Computed values

We ran r²SCAN on AlBaLaO4(001) surface (space group P212121, no. 19) (terminated by La over O, from the bulk band edges) and found that its surface electron affinity χ is -0.56 eV.
When ZrSnO4 (space group Cmmm) is calculated with first-order quasi-harmonic phonons in HSE06 (with r²SCAN's k-mesh correction), the mean atomic volume at room temperature from the HSE06 hybrid functional with lattice vibrations included is 12.51 Å³/atom and the fraction of the positive expansion contribution compensated by NTE modes (mode Grüneisen parameter γ_i < 0) at room temperature, calculated with HSE06 is 17 %.
When Al4AsP2Sb (space group R3m, no. 160) (biaxial ε_∥ = -1.5%, (0001) plane) is calculated with r²SCAN, the strain energy per atom is 5.673 meV per atom and the average in-plane stress (tensile positive) is -2.654 GPa.
When the (01-12) surface of Sr5Al9 (space group R-3m) (ending in Sr over Al and Sr) is calculated with r²SCAN, the isotropic part of the surface stress tensor (positive for tension) is 1.2 N/m.
We ran HSE06 on a P-for-S substitution in KNaS (space group Pnma, no. 62) (remark: further charges may be stable) and found that its transition level (+3/0) above E_v is 0.68 eV, its transition level (+3/0) below E_c is 2.94 eV, its acceptor level (0/-1) above E_v is 2.05 eV and its acceptor level (0/-1) below E_c is 1.56 eV.
When a Sr interstitial in Ge2N6Sr5 (space group C2/c, no. 15) (chemical potentials set by the host's decomposition products) is calculated with r²SCAN with HSE06 band edges (remark: further charges may be stable), the formation energy at the VBM for charge state +2 is -0.87 eV, the formation energy at the VBM for charge state +1 is 1.60 eV and the formation energy at the VBM for charge state 0 is 4.10 eV.
When IPTe (space group P3m1, no. 156) (cell parameters taken from TeAsI) is calculated with HSE06+D3(BJ), the theoretical bandgap energy is 1.14 eV.
We ran PBEsol on Al7NP6 (space group I-4m2, no. 119) and found that its effective mass of electrons is 0.42 m₀.
We ran HSE06 on Al2GaN3(100) surface (space group C2/m, no. 12) (6.2 Å thin film) and found that its theoretical minimum direct band gap is 2.892 eV. Experimentally, Al2GaN3 (alloy, P63mc) has a band gap of 4.87 eV (film, optical transmittance and reflectance).
We ran r²SCAN+U+rVV10 on CoCs2I4 (space group Pnma, no. 62) and found that its b-axis hole effective mass is 7.7 m₀, its hole effective mass along [001] is 10 m₀ and its a-axis hole effective mass is 31 m₀.
When InPTeZn (space group R3m, no. 160) is calculated with AFQMC, the cohesive energy per atom is 2.916 eV atom⁻¹.
We ran r²SCAN on Cu2HgO4 (space group I41/a, no. 88) and found that its first-neighbor distance r(Cu–O) is 1.83 Å and its first-neighbor distance r(Hg–O) is 2.41 Å.